First-principles data

Q: What does HSE06 give for BiS2 (C2/m)?
A: The theoretical least direct gap is 1.91 eV and the theoretical band gap with spin-orbit coupling is 1.24 eV.
As measured, it has a band gap of 1.1 eV (monoclinic high-pressure phase, powder, UV-Vis-NIR spectroscopy).